Formula, Symmetry, Case, Theory, Remark, Volume [Å³ per atom], measured
MgCd2Zn2O5, "R3m, rhombohedral", -1% equibiaxial strain in (10-10), SevenNet-0+D3(BJ) (machine-learned potential), -, 13.7, -
YRhBN, "P4/nmm, tetragonal", -, DFT-r2SCAN, -, 12.7, -
MgFeF6, R-3, -, SOGGA11, doubtful, 14.1, -
TlCuO, I4/m, -, r2SCAN+U, -, 20.1, -
TaNbCo4Al6, "I4/mmm, tetragonal", -, MACE-MPA-0 (machine-learned potential), -, 13.2, -
Fe5Al3B2, "P4/mbm, tetragonal", -, DFT-r2SCAN, -, 10.7, -
La2HgO2S2, "P42/nmc, tetragonal", -, DFT-r2SCAN, -, 20.8, -
Zr3NbMn4, "Pmmm, orthorhombic", -, DFT-PBEsol, -, 15.1, -
Sr2Ge4Sb3As, "Cm, monoclinic", -, DFT-r2SCAN, -, 27.5, -
Ag3SiTe4, "Pmn21, orthorhombic", -, DFT-r2SCAN, -, 30.4, -
MoPt6Au, "P4/mmm, tetragonal", -, DFT-r2SCAN, -, 15.5, -
ScFePH, "P4/nmm, tetragonal", -, DFT-r2SCAN, -, 12.1, -
La2Ni2Au, Cmmm, -1.6% biaxial strain in the (001) plane, DFT-PBEsol, -, 20.3, -
CuBSSe, "Cc, monoclinic", +1.6% equibiaxial strain in (100), DFT-HSE06, -, 15.8, -
rhombohedral graphite (C), -, -, optB88-vdW, -, 8.7, volume 8.74 Å³/atom (diffraction)
YCl3, "Pmmn, orthorhombic", -, optPBE-vdW, -, 28.1, YCl3 (C2/m): volume 31.05 Å³/atom (diffraction)
Ti3VB4, "Cm, monoclinic", +0.75% strain applied along the [100] axis, DFT-PBEsol, -, 10.0, -
Li4MgZnCd2As4, "I-42m, tetragonal", -, DFT-r2SCAN, -, 19.5, -
Sr2YbI6, "P-31m, trigonal", -, r2SCAN+rVV10, -, 43.5, -
LaPt2InSi, P4/nmm, -, DFT-r2SCAN, -, 20.3, -
GaNbSbO5, "C2/c, monoclinic", -, r2SCAN+rVV10, -, 12.8, -
CaLa2Pd, "Pnma, orthorhombic", -, DFT-r2SCAN, -, 32.6, -
CaRu6As4, "P-6m2, hexagonal", -, DFT-r2SCAN, -, 15.3, -
Cd3HgS3Te, "Cm, monoclinic", -, SOGGA11, -, 30.5, -
Bi2Te3, C2/m, -, rVV10, -, 36.9, Bi2Te3 (R-3m): volume 33.87 Å³/atom (diffraction)
NbW3Se5Te3, "P3m1, trigonal", -, rVV10, -, 23.6, -
IrNiSb, "P4/nmm, tetragonal", -, DFT-HSE06, -, 15.2, -
LiLaBiH, "P4/nmm, tetragonal", -, DFT-r2SCAN, -, 21.1, -
LiBO2, "P21/c, monoclinic", -, HSE06+D3, -, 8.9, volume 9.26 Å³/atom (diffraction)
Pd4Ge, "P-1, triclinic", -, DFT-r2SCAN, -, 14.9, -
C7H5ClO2Ru, "P21/c, monoclinic", -, r2SCAN+rVV10, -, 12.3, -
gamma-Cu3Sn, Fm-3m, at 12 GPa, MACE-MPA-0 (machine-learned potential), -, 13.3, "Cu3Sn (Cmcm) at ambient pressure: volume 14.27 Å³/atom (293 K, diffraction)"